DFT results

Mg1 Sr3 Zn3 (Imm2, #44) by DFT-r2SCAN => E_form -0.15 eV/atom
Zr4Fe2Pd2Bi3Sb (C2) by r²SCAN-L (remark: doubtful: it includes the strain energy of another functional's geometry) => E_form -0.46 eV/atom
Ni2ZnSn3Pb (Cm) by DFT (LDA) (remark: doubtful: it includes the strain energy of another functional's geometry) => E_form -0.04 eV/atom
Ruddlesden-Popper Ba2ZrO4 by vdW-DF => E_form -3.53 eV/atom
Mo1 Nb1 S6 W1 (Cm, #8) by HSE06+D3(BJ) => E_form -1.12 eV/atom
Heusler Co2FeSi by optB88-vdW => E_form -0.28 eV/atom; vs lab value: formation enthalpy = -154 kJ/mol (powder, 298 K, high-temperature direct synthesis calorimetry)
Br6 In1 Rb1 Zn1 (P312, #149) by vdW-DF3-opt2 => E_form -1.27 eV/atom
Co3Pt2Ni (P3m1) by DFT-r2SCAN => E_form -0.02 eV/atom
Ag5Cu3HP4O16 (C2/c) by DFT-r2SCAN => E_form -1.46 eV/atom
BiInTe (Pnma) by r²SCAN+rVV10 => E_form -0.30 eV/atom
Al1 Re2 (I4/mmm, #139) by BLYP => E_form -0.26 eV/atom
Cs1 I6 Np1 V1 (P312, #149) by r²SCAN+U+rVV10 => E_form -1.22 eV/atom
In5GaAlSb7 (R3m) by DFT-r2SCAN => E_form -0.02 eV/atom
Ba2 O6 Pb1 W1 (C2/m, #12) by WC (remark: doubtful: it includes the strain energy of another functional's geometry) => E_form -2.38 eV/atom
CaSc2Si2 (P21/c) by DFT-r2SCAN => E_form -0.69 eV/atom
Au2GaAl2 (Cmc21) by SevenNet-l3i5 (machine-learned potential) (remark: doubtful: it relaxed to a cell whose proportions differ from the given one's by over 8%) => E_form -0.29 eV/atom
Hf1 Ir1 Pd1 Sc1 (F-43m, #216) by r²SCAN+SOC (remark: doubtful: it includes the strain energy of another functional's geometry) => E_form -0.96 eV/atom
Cl1 Mo1 O5 P1 Rb1 (P4/nmm, #129) by r²SCAN+U => E_form -2.26 eV/atom
Ca2PdGa3 (Cm) by DFT-r2SCAN => E_form -0.69 eV/atom
Ba3 Fe2 Ir1 O9 (P6_3mc, #186) by r²SCAN+U => E_form -2.20 eV/atom
Ag1 Al6 Sr1 (P4/mmm, #123) by DFT-PBEsol => E_form -0.16 eV/atom
BaAsH (R3m) by DFT-PBEsol => E_form -0.75 eV/atom
Al3 Cr1 Ge2 Sc3 (P-62m, #189) by DFT-r2SCAN => E_form -0.62 eV/atom
B10 Ba2 O17 (P-1, #2) by LAK => E_form -2.74 eV/atom